First-principles data

At the GGA-PBEsol level, Sb₂Ga₂STe₅ (#8) shows an energy of formation of -0.09 eV per atom.
According to r²SCAN+U, ZnMnGe2O6 (C2/c) has an energy of formation of -1.91 eV per atom.
According to r²SCAN, Ti2Mn2Ir2GaSi (P-4m2) has an energy of formation of -0.64 eV per atom.
According to GGA-PBEsol, Re₂MoTi (#225) has an energy of formation of -0.28 eV per atom.
According to r²SCAN, K3Sc3ZrS8 (R-3m) has an energy of formation of -2.01 eV per atom.
At the AM05 level, CaGe₂O₅ (#2) (remark: doubtful: it includes the strain energy of another functional's geometry) shows an energy of formation of -2.04 eV per atom.
At the r²SCAN+rVV10 level, La₂KS₃ (#194) shows an energy of formation of -2.27 eV per atom.
At the r²SCAN level, Y₂CaS₃ (#194) shows an energy of formation of -2.27 eV per atom.
At the BEEF-vdW level, NiMoW₂ (#225) shows an energy of formation of 0.26 eV per atom.
At the r²SCAN level, TaPd2 (I4/mmm) shows an energy of formation of -0.45 eV per atom.
At the r²SCAN level, Ti₃O₃N₂ (#36) shows an energy of formation of -2.56 eV per atom.
At the LDA level, ScSrNaF₆ (#149) shows an energy of formation of -3.88 eV per atom.
According to r²SCAN+rVV10, a chemically disordered alloy of ZnTe₀.₆₂₂S₀.₃₇₈ (#216) has an energy of formation of -0.65 eV per atom.
According to r²SCAN+rVV10, CCOC (#139) has an energy of formation of -2.41 eV per atom.
At the r²SCAN+rVV10 level, IrNiSe₄ (#12) shows an energy of formation of -0.34 eV per atom.
At the LAK level, Y₄SrBaO₈ (#216) shows an energy of formation of -3.64 eV per atom.
At the r²SCAN-L level, Os2Si3 (Pbcn) shows an energy of formation of -0.34 eV per atom. Measurements on it find a formation enthalpy of -49.5 kcal/mol (298 K).
At the B3LYP level, Rb3Nb2AsSe11 (Cc) shows an energy of formation of -0.86 eV per atom.
According to MACE-MPA-0 (machine-learned potential), CaGeSe₂ (#6) has an energy of formation of -1.12 eV per atom.
At the r²SCAN level, AlZn₂CuSe₄ (#121) shows an energy of formation of -0.80 eV per atom.
At the r²SCAN level, InPtPd₂ (#123) shows an energy of formation of -0.47 eV per atom.
According to PET-MAD-S 1.6 (machine-learned potential), KNaF₂ (#166) has an energy of formation of -2.93 eV per atom.
According to r²SCAN, InTlNa₂F₆ (#146) has an energy of formation of -2.71 eV per atom.
At the PET-OMAD-S (machine-learned potential) level, Sn₆Ba (#63) shows an energy of formation of -0.24 eV per atom.
At the r²SCAN level, AmHf(BO3)2 (R-3c) shows an energy of formation of -3.08 eV per atom.
According to r²SCAN, Zn₂NbHf₂ (#12) has an energy of formation of -0.09 eV per atom.
At the r²SCAN level, PbPdNa (#69) shows an energy of formation of -0.34 eV per atom.
At the LDA level, MnFe3Al2 (Cmmm) (remark: doubtful: it includes the strain energy of another functional's geometry) shows an energy of formation of -0.31 eV per atom.
According to rSCAN, GaZr₂ (#139) (remark: doubtful: it includes the strain energy of another functional's geometry) has an energy of formation of -0.40 eV per atom. When GaZr2 (I4/mcm) is measured, the formation enthalpy is -160.2 kJ/mol (powder, high-temperature direct synthesis calorimetry).
At the r²SCAN level, BiIn₂Sb (#115) shows an energy of formation of -0.16 eV per atom.
At the r²SCAN level, KTl6In7S14 (R-3) shows an energy of formation of -0.76 eV per atom.
At the r²SCAN level, Ir₇NiFe₄ (#164) shows an energy of formation of -0.05 eV per atom.